{"compound": "PaPtTl", "space_group": "F-43m", "method": "GGA-PBEsol", "density [g/cm³]": 14.39, "states at Fermi level [per eV per atom]": 0.57}
{"compound": "chromium ruthenium oxide (CrRu2O6)", "space_group": "P4_2/mnm", "method": "GGA-PBEsol", "net moment [μB per atom]": 0.00}
{"compound": "lutetium manganese nitride (LuMnN2)", "space_group": "I-42d", "method": "r²SCAN", "density [g/cm³]": 8.78, "energy above competing phases [meV/atom]": 278, "cohesive energy [eV/atom]": 5.33}
{"compound": "antifluorite rubidium sulfide", "space_group": "Fm-3m", "method": "GGA-PBEsol", "volume [Å³ per atom]": 37.6, "experiment": "volume 37.31 Å³/atom (diffraction)"}
{"compound": "strontium calcium iron oxide (Sr3CaFe4O12)", "space_group": "P4/mmm", "method": "r²SCAN", "energy of formation [eV per atom]": -2.27}
{"compound": "CrSbF8", "space_group": "C2/m", "method": "r2SCAN+U", "density [g/cm³]": 3.37, "energy above competing phases [meV/atom]": 29}
{"compound": "Cu3Au-type PtCu3", "system": "under uniaxial strain of +2.4% in the [001] direction", "method": "PET-OMat-S (machine-learned potential)", "lowest optical phonon at the zone centre (negative if imaginary) [cm⁻¹]": 127.8}
{"compound": "magnesium oxide", "system": "4.5 GPa", "method": "rigid-ion Morse (force field)", "volume [Å³ per atom]": 9.3, "experiment": "MgO (Fm-3m) at ambient pressure: volume 9.34 Å³/atom (296 K, diffraction)"}
{"compound": "silver thiophosphate", "space_group": "Pmn2_1", "method": "r²SCAN", "net moment [μB per atom]": 0.00}
{"compound": "lithium ruthenium antimonide (Li2RuSb2)", "space_group": "Cmcm", "system": "(010) face, 14.0 Å thick", "method": "PET-OMAD-S (machine-learned potential)", "surface energy [J/m²]": 0.19}
{"compound": "AlB2-type YB2", "space_group": "P6/mmm", "method": "r²SCAN", "resistivity times mean free path, ρλ (in the basal plane) [10⁻¹⁶ Ω m²]": 11.16, "resistivity times mean free path, ρλ (along c) [10⁻¹⁶ Ω m²]": 14.99}
{"compound": "ordered Cd0.5Zn0.5Br2", "system": "two-dimensional structure", "method": "GGA-PBEsol", "ionization potential [eV]": 7.03}
{"compound": "SbOF3", "space_group": "P4_2/mnm", "method": "r2SCAN+D4", "net moment [μB per atom]": 0.00}
{"compound": "samarium iron palladium oxide (Sm4Fe3PdO12)", "space_group": "P2_1/c", "method": "r²SCAN", "largest altermagnetic splitting [eV]": 0.37, "mean altermagnetic splitting [eV]": 0.119}
{"compound": "potassium nickel telluride (KNi2Te2)", "space_group": "I4/mmm", "method": "r²SCAN", "bulk modulus [GPa]": 37}
{"compound": "α-lithium oxide", "system": "8 GPa", "method": "GGA-PBEsol", "lowest optical phonon at the zone centre (negative if imaginary) [cm⁻¹]": 521.0, "mean lattice thermal conductivity at 300 K [W/(m K)]": 37.55, "mean lattice thermal conductivity at 300 K with a single isotope of each element [W/(m K)]": 39.54}
{"compound": "Cs2YbF4", "space_group": "I4/mmm", "method": "r²SCAN", "calculated band gap [eV]": 0.00}
{"compound": "LiSi2N3", "space_group": "Cmc2_1", "method": "MACE-MPA-0 (machine-learned potential)", "volume [Å³ per atom]": 9.9}
{"compound": "zinc-blende ZnS", "space_group": "F-43m", "system": "+1% uniaxial strain along [111]", "method": "GGA-PBEsol", "energy relative to the unstrained cell [meV/atom]": 0.632, "uniaxial stress, positive in tension [GPa]": 1.212}
{"compound": "ceria (cerium dioxide)", "space_group": "Fm-3m", "method": "MS2", "volume [Å³ per atom]": 13.2, "experiment": "volume 13.18 Å³/atom (298 K, diffraction)"}
{"compound": "CsLiWO4", "space_group": "F-43m", "method": "GW (G0W0 from r2SCAN)", "calculated band gap [eV]": 7.17}
{"compound": "ordered Cs0.5K0.5Cl", "space_group": "I4_1/amd", "method": "r2SCAN+rVV10", "net moment [μB per atom]": 0.00}
{"compound": "GaAlP2", "space_group": "P-4m2", "system": "-2% biaxial strain in the (001) plane", "method": "WC", "volume [Å³ per atom]": 20.2}
{"compound": "WGe2Ru", "space_group": "Fm-3m", "method": "GGA-PBE", "lowest optical phonon at the zone centre (negative if imaginary) [cm⁻¹]": 68.25}